- monoclinic SrGeS2 (space group #11), compare: mixture: PBE DFT-PBE atomic volume 29.80 Å³/atom, formation energy (DFT-PBE) -1.224 eV/atom
- NaBaAu4 (space group P6/mmm): r2SCAN cell volume per atom 24.5 Å³/atom
- Na2Zn3As2Te (space group P63mc): r2SCAN ΔEf -0.57 eV/atom
- LiCuI2 (space group I-42d): r2SCAN net magnetic moment μ 0.00 μ_B/atom
- trigonal Cs2LiCoCl6 (space group #164): r²SCAN+rVV10 ΔEf -1.81 eV/atom
- hexagonal SrCuP (space group #194): HSE06 calculated minimum direct band gap 1.24 eV, density 4.82 g/cm3, formation energy with respect to competing phases -155 meV per atom
- cubic TiMo (space group #221), lattice parameters set to TiRu values: PBEsol electronic density of states near the Fermi level (within about 0.2 eV) 1.470 states/eV per atom, Fermi velocity averaged over the Fermi surface 4.698 10⁵ m/s, polarization-averaged intraband plasma energy 9.355 eV, directionally averaged resistivity–mean free path product 3.490 10⁻¹⁶ Ω m²
- CuBr:Li (30% CuI, [Li] = 10^16 cm⁻³, growth temperature 350 °C, anion share 0.7): VASP (PBEsol with hybrid band edges) log₁₀ of the free-hole density nh in cm⁻³ 17.22, EA − EV 0.212 eV, common logarithm of the compensating charge per cubic centimetre 19.14, supersaturation in energy terms -0.727 eV
- rhombohedral CaMgBr4 (space group #166): r²SCAN+rVV10 highest Γ-point phonon frequency without LO–TO splitting 298 1/cm, Raman shift of the strongest line from 120 to 400 cm⁻¹ 143 1/cm, differential Raman cross-section per unit volume of the most intense peak between 120 and 400 cm⁻¹ 160.1 10⁻⁹ per cm and steradian, total Raman dS/dΩ (non-LO modes, 120–400 cm⁻¹) 179.0 10⁻⁹ per cm and steradian, integrated intensity of the strongest Raman peak between 120 and 400 cm⁻¹ relative to the whole spectrum 84 %
- monoclinic K2CoTiO4 (space group #12): r²SCAN+U ΔEf -2.19 eV/atom
- tetragonal Ba3Ni4P4H2 (space group #139): r2SCAN ΔEf -0.81 eV/atom
- monoclinic Fe3Cr2F15 (space group #15): r²SCAN+U fit to orders magnon bandwidth from energy mapping 52 meV, Curie-Weiss temperature from energy mapping -407 K, spin-wave velocity (total-energy mapping) 10.3 km s⁻¹, mean-field T_N from exchange constants fitted to magnetic orderings 465 K
- rhombohedral Mn2GeSiTe6 (space group #146), transition: Curie: r²SCAN disordered spins, mean field mean-field Curie temperature from disordered local moments 518 K
- cubic Ru (space group #225): PET-OMAD-S (machine-learned potential) ν (Hill average) 0.241, longitudinal sound velocity vl (polycrystalline) 6.913 km s⁻¹, transverse wave speed cT in a polycrystalline solid 4.038 km s⁻¹, elastic-constant Debye temperature TD 561.8 K; vs measured: Ru (P63/mmc): transverse speed of sound 3668 m/s, or 3.668 km/s (polycrystal, 293 K); Ru (hcp, P63/mmc): Poisson's ratio 0.25, longitudinal speed of sound 6530 m/s, or 6.53 km/s (293 K); Ru (hexagonal, P63/mmc): Debye temperature 600 K
- tetragonal BaZnI4 (space group #88): HSEsol ΔEf -1.34 eV/atom
- CeThO4 (space group P4/mmm): r2SCAN density 8.60 g/cm3, formation energy with respect to competing phases 9 meV per atom, E_coh 7.49 eV/atom
- ferroelectric LiTaO3 (space group R3c): PBEsol ΔEf -2.76 eV/atom; vs measured: formation enthalpy -1419.2 kJ/mol (hexagonal, 298 K)
- cubic perovskite CsCaF3 (space group #221): a learned potential, harmonic, on a structure that the potential relaxed and DFT didn't minimum optical mode frequency at Γ from a machine-learning force field (MLFF, imaginary modes negative) 97 1/cm, MLIP highest zone-center phonon frequency without the non-analytical correction 396 1/cm, minimum phonon frequency over cell-doubling q-points with a machine-learned interatomic potential (negative values denote imaginary frequencies) 61 1/cm, most negative phonon frequency (MLIP, 0 if no imaginary modes) 0 1/cm, maximum phonon frequency (machine-learning potential) 471 1/cm, average vibrational frequency calculated with a machine-learned force field 198 1/cm
- tetragonal ZnCdO2 (space group #123): rev-vdW-DF2+U cell volume per atom 11.6 Å³/atom
- hexagonal CsPbSb (space group #186): r²SCAN+rVV10 cell volume per atom 42.0 Å³/atom
- wurtzite BP: SevenNet-0 (machine-learned potential) cell volume per atom 11.8 Å³/atom; vs measured: BP (F-43m): volume 11.68 Å³/atom (diffraction)
- tetragonal SrCu2P2 (space group #139): LDA calculated band gap Eg 0.00 eV
- tetragonal LuOBr (space group #129): rev-vdW-DF2 density 7.60 g/cm3
- orthorhombic GaGeP (space group #31): r2SCAN density 4.55 g/cm3, formation energy with respect to competing phases 34 meV per atom, E_coh 3.68 eV/atom